Computed values

uranyl oxide (Cmcm, orthorhombic) / HSE06 / calculated band gap 3.58 eV; vs expt.: UO3 (Pm-3m): band gap 2.17 eV (experimental value quoted from Idriss)
Cu1 Ge1 Ni3 (Cmcm, orthorhombic) / r²SCAN / width of hyperbolic range 0.00 eV / mean interband ε2 from 800 to 2500 nm 35
TlBa2AcF8 (I-4m2) / r²SCAN shifted to the HSE06 gap / refractive index at long wavelengths 1.59 / electronic permittivity 2.54 / refractive index at 589 nm 1.61 / birefringence at long wavelengths 0.000 / birefringence at 589 nm 0.001 / Abbe number 55
antiperovskite Sr$_{3}$BiN, (110) slab / r²SCAN+rVV10 / surface ionization energy 1.89 eV
As4 Ba2 Ca1 In2 (C2/m, monoclinic), electrons / r²SCAN + spin-orbit coupling (remark: The undoped crystal's own electrons and holes change the coefficient by 10 μV/K or more up to 10¹⁸ per cm³ at 600 K and up to 10¹⁹ at 900 K, and the second set's often at heavier doping and lower temperature too. Those values hang on the gap, and on giving electrons and holes the same relaxation time. r2SCAN usually makes a gap too narrow. HSE06 gives these bands a gap of 0.76 eV) / Seebeck coefficient at 900 K (doping 1e+18 per cm³) -144 μV/K / Seebeck coefficient at 900 K (doping 1e+19 per cm³) -269 μV/K / Seebeck coefficient at 900 K (doping 1e+20 per cm³) -200 μV/K / Seebeck coefficient at 900 K (doping 1e+21 per cm³) -57 μV/K
PbCeAg2Br8 (P-1) / HSE06 / calculated band gap 1.39 eV
EuCu (Pm-3m) / r²SCAN / mean Bader basin volume (Eu) 21.3 Å³ / mean Bader basin volume (Cu) 25.5 Å³
Ag2 Sn1 Zn2 (P4/mbm, tetragonal), (101) slab, 10.7 Å thin film / HSE12s (remark: doubtful) / density of states within about 0.2 eV of the Fermi level 0.245 states/eV per atom
As4 Au1 Ca2 Pd3 (P$\bar{4}$m2, tetragonal) / r²SCAN / formation energy -0.71 eV/atom
Pd1 Rh1 Ta1 (Cmcm, orthorhombic) / r²SCAN / field gradient Vzz (Pd) 7.85 ×10²¹ V/m² / field gradient's asymmetry (Pd) 0.31 / quadrupole coupling size (Pd) 125 MHz / highest NQR line (Pd) 36.9 MHz
Ni3Sn4 on ZnO(000-1) / r²SCAN / interface energy 1.03 J/m²
Cs1 K1 Na1 Sb1 (P$\bar{3}$m1, trigonal) / PBEsol / lowest optical phonon at the zone centre (negative if imaginary) 35.94 cm⁻¹
Co3 La2 Ni1 Si4 (P$\bar{4}$m2, tetragonal) / r²SCAN / bulk modulus 116 GPa
Ga1 Se2 Ta4 Te6 (Imm2, orthorhombic) / r²SCAN+rVV10 shifted to the HSE06 gap / calculated onset above band gap 0.45 eV / onset of direct absorption at 10 per μm 1.18 eV / direct absorption at 589 nm 22 per μm / efficiency of an ideal solar cell 0.5 μm thick by direct absorption 15.6 %
F1 La2 N1 Se1 (C2/m, monoclinic) / BLYP / calculated band gap 2.12 eV
Co1 I5 Rb2 (I4mm, tetragonal) / r²SCAN+U+rVV10 / magnetisation 0.070 T / spin polarisation at Fermi level 99 %